Simulation summary

DFT (r2SCAN) predicts that MgAuIn (space group F-43m) has an a-axis lattice constant of 6.455 angstrom.
DFT (r2SCAN) gives Ca₃La₂MgTa₂O₁₂ (space group P1) a modulus of rigidity of 71 GPa and a Young's modulus (Y) of 183 GPa.
hybrid DFT (HSE06) gives Cs₂NaMnF₆ (space group I4/mmm) a magnitude of the largest Mn magnetic moment within atomic spheres of 3.32 μ_B.
DFT (r2SCAN) predicts that Co₃Al₂B₂ (space group Cmmm) has a heat of formation of -0.34 eV per atom.
r2SCAN+U predicts that Rb₃NpF₆ (space group P2₁/c) has a number of 4p electrons per rubidium atom in filled states of 6.0, an occupied Rb 4p band centre relative to the VBM of -11.84 eV, a number of 6d electrons per neptunium atom in filled states of 0.9, an occupied Np 6d band centre relative to the VBM of -6.11 eV, a number of 5f electrons per neptunium atom in filled states of 4.2 and an occupied Np 5f band centre relative to the VBM of -0.25 eV.
r2SCAN+rVV10 with HSE06 band edges gives the tetragonal CuAlS₂(103)/monoclinic Y₂MoO₆(110) interface a VBO (CuAlS₂ relative to Y₂MoO₆) of 2.22 eV and a CBO (CuAlS₂ relative to Y₂MoO₆) of 2.02 eV.
DFT (r2SCAN) predicts that AgMnTeO6 (space group P-31c) has a magnetization M of 0.22 μB/atom.
HISS predicts that MnHfN₂ (space group P3m1) (same cell size and shape as ZnHfN₂) (remark: doubtful) has a calculated E_g of 1.52 eV.
DFT (r2SCAN) gives Nd₃CoGaS₇ (space group P6₃) a cell volume per atom of 22.0 Å³ per atom.
DFT (r2SCAN) gives Y4Sc2Zn3C3 (space group C2/c) an average atomic basin volume of yttrium from Bader analysis of 16.8 Å³, an average atomic basin volume of scandium from Bader analysis of 11.0 Å³, an average atomic basin volume of zinc from Bader analysis of 28.3 Å³ and an average atomic basin volume of carbon from Bader analysis of 19.3 Å³.
SG4 gives La2TaNb3Co4 (space group C222) a cell volume per atom of 18.2 Å³ per atom.
DFT (r2SCAN) predicts that Ni₂IrCu (space group P4/mmm) has a d_NN(Ni–Cu) of 2.49 angstrom and a d_NN(Ni–Ir) of 2.57 angstrom.
hybrid DFT (HSE06) predicts that a lanthanum-on-strontium substitution in strontium tin oxide (space group Cmcm) has a (+/0) thermodynamic transition level above the valence band edge of 4.09 eV and a (+/0) thermodynamic transition level below the conduction band edge of 0.03 eV.
r2SCAN+U predicts that Ba₄Fe₂WMoO₁₂ (space group C2) has a mean vibrational wavenumber of the Ba sublattice of 106 1/cm, a mean vibrational wavenumber of the Fe sublattice of 197 1/cm, a mean vibrational wavenumber of the W sublattice of 195 1/cm, a mean vibrational wavenumber of the Mo sublattice of 269 1/cm and a mean vibrational wavenumber of the O sublattice of 395 1/cm.
DFT (r2SCAN) predicts that Mg₃Au₂Zn (space group Cmmm) (-2% [010] uniaxial strain) has a total energy per atom referenced to zero strain of 2.328 meV/atom and a uniaxial normal stress (compression negative) of -1.800 GPa.
hybrid DFT (HSE06) predicts that I-42d ZnGeP2(100) on I-42d ZnGeAs2(100), fit 3 (remark: not checked against measurements) has a VBO (ZnGeP₂ relative to ZnGeAs₂) of -0.44 eV and a CBO (ZnGeP₂ relative to ZnGeAs₂) of 0.38 eV.
DFT (r2SCAN) gives Ba₂AgAu₃ (space group Fmmm) a ħω_p (intraband, unscreened) of 3.95 eV, a minimum unscreened plasma energy over polarizations of 3.15 eV, a lowest plasmon frequency of 7.31 eV, a −ε_1/ε_2 at 633 nm of 0.27, an α_s (opaque sample) of 51 % and a visible light transmittance of a 10 nm film of 41 %.
r2SCAN with HSE06 band edges gives V on Ta's site in AgTaS3 (space group Cmcm) a zero-phonon line for hole capture in charge state -1 of 0.22 eV and a Franck-Condon shift d_FC for capture of a hole by a center of charge -1 of 0.12 eV.
r2SCAN+rVV10 gives MnMoSe4 (space group Cm) a d_NN(Mn–Se) of 2.46 angstrom and a d_NN(Mo–Se) of 2.49 angstrom.
DFT (r2SCAN) gives cesium tetrafluorooxovanadate(V) (space group Pnma) (remark: has imaginary modes; without LO-TO splitting) a top zone-centre optical mode of 1064 1/cm. In the lab, it shows a highest zone-centre phonon of 1031 cm⁻¹ (Raman).
r2SCAN+rVV10 gives As₅Te₅₈S₃₇ glass (remark: a learned potential made the glass) a mass density of 4.63 g/cm3.
hybrid DFT (HSE06) gives IrAg₇ (space group Fm-3m) ((001) in-plane biaxial strain of +3%) a wavenumber of the lowest-lying optical phonon at the Brillouin zone centre (negative if imaginary) of 56.60 1/cm.
hybrid DFT (HSE06) predicts that interstitial H in CdGaSbS (space group R3m) has a (+/−) thermodynamic transition level above the valence band edge of 0.76 eV and a (+/−) thermodynamic transition level below the conduction band edge of 0.15 eV.
DFT (r2SCAN) gives cubic perovskite CaPdH₃ an electric field gradient V_zz at Ca of 0.00 ×10²¹ V/m², an electric field gradient V_zz at Pd of 0.00 ×10²¹ V/m², an electric field gradient V_zz at H of 0.46 ×10²¹ V/m², a H-site field-gradient asymmetry parameter of 0.00, a H NQCC (absolute value) of 0.032 MHz and a highest ν_NQR(H) of 0.024 MHz.
r2SCAN+rVV10 gives the (130) surface of BaMnS2 (space group Cmcm) (ending in Mn over BaS) a Mn magnetic moment (topmost sites, within atomic spheres) of 3.88 μ_B.
HSE06 + SOC predicts that valence-band holes in B1 rubidium chloride has a Seebeck coefficient (1e+18 cm⁻³ doping, 600 K) of 856 uV/K, a Seebeck coefficient (1e+19 cm⁻³ doping, 600 K) of 658 uV/K, a Seebeck coefficient (1e+20 cm⁻³ doping, 600 K) of 460 uV/K and a Seebeck coefficient (1e+21 cm⁻³ doping, 600 K) of 268 uV/K.
HSE06 + SOC predicts that valence-band holes in Mo₂TeSe₂S (space group P3m1) has a Seebeck coefficient (1e+18 cm⁻³ doping, 900 K) of 8 uV/K, a Seebeck coefficient (1e+19 cm⁻³ doping, 900 K) of 9 uV/K, a Seebeck coefficient (1e+20 cm⁻³ doping, 900 K) of 17 uV/K and a Seebeck coefficient (1e+21 cm⁻³ doping, 900 K) of 37 uV/K.
DFT-PBEsol gives Nb substituting for Ta in Ta2Ru5As (space group Pbam) (1 in 8) an average DOS within approximately ±0.4 eV of the Fermi level of 0.499 states/eV per atom.
hybrid DFT (HSE06) gives hedenbergite (CaFeSi₂O₆) a calculated E_g of 3.62 eV.
r2SCAN+rVV10 with HSE06 band edges predicts that a missing tellurium atom in AgGaTeSe (space group Cc) has a spectral width of the emission at room temperature (h⁺ capture, initial q = -1) of 0.24 eV.
DFT (r2SCAN) gives NiPtZn₆ (space group Fmmm) an ε″ (interband, 0.5 eV) of 58, an ε″ (interband, 0.75 eV) of 50, an ε″ (interband, 1 eV) of 36, an ε″ (interband, 1.25 eV) of 25, an ε″ (interband, 1.5 eV) of 19 and an ε″ (interband, 2 eV) of 17.
DFT (r2SCAN) predicts that Y2ZnSi (space group P21/m) has a Curie–Weiss temperature of 123 K.